Calculated properties

When Pb4SSeTe2 (R3m, #160) is calculated with HSE03, the V/N is 31 Å^3/atom.
We ran vdW-DF-cx on CdSb2I2 (R-3m, #166) and found that its V/N is 35 Å^3/atom.
When ZnAu2Ba2 (C2/m, #12) (under biaxial strain of -0.8% in the (001) plane) is calculated with r2SCAN, the V/N is 30 Å^3/atom.
We ran r2SCAN on Cu2NiSr (R3m, #160) and found that its V/N is 19 Å^3/atom.
When Cs2TiB2O6 (R-3m, #166) is calculated with r2SCAN, the V/N is 16 Å^3/atom.
When CoPt2Al4 (R-3m) (+2.4% biaxial strain in the (0001) plane) is calculated with HSE06, the V/N is 15 Å^3/atom.
We ran r2SCAN on Cu2Lu2O5 (Pna21, #33) and found that its V/N is 12 Å^3/atom. Experimentally, it has a volume of 12.50 Å³/atom (diffraction).
When Ga3InNAs3 (Pm, #6) (under biaxial strain of +2% in the (010) plane) is calculated with r2SCAN, the V/N is 21 Å^3/atom.
We ran PET-OMat-S (machine-learned potential) on SnNi2Pd (P4/mmm, #123) and found that its V/N is 14 Å^3/atom.
When Ga3Zn4AgBa2 (P-4m2, #115) is calculated with r2SCAN, the V/N is 22 Å^3/atom.
When NiCoVSi3 (R3m, #160) is calculated with PBEsol, the V/N is 13 Å^3/atom.
When CoMgBiO5 (P21/c, #14) is calculated with r²SCAN+U, the V/N is 13 Å^3/atom.
When ordered Mg0.125Zn0.875O (P3m1, #156) (under biaxial strain of +3% in the (0001) plane) is calculated with r2SCAN, the V/N is 12 Å^3/atom.
We ran r²SCAN+D3(BJ) on C2H4N2Se2 (P21/c, #14) and found that its V/N is 13 Å^3/atom.
We ran PBEsol on ULa6O12 (R-3, #148) (under biaxial strain of +1% in the (0001) plane) and found that its V/N is 16 Å^3/atom. As measured, unstrained ULa6O12 (R-3) has a volume of 16.62 Å³/atom (diffraction).
When Bi2STeCl2 (P3m1, #156) is calculated with optPBE-vdW, the V/N is 32 Å^3/atom.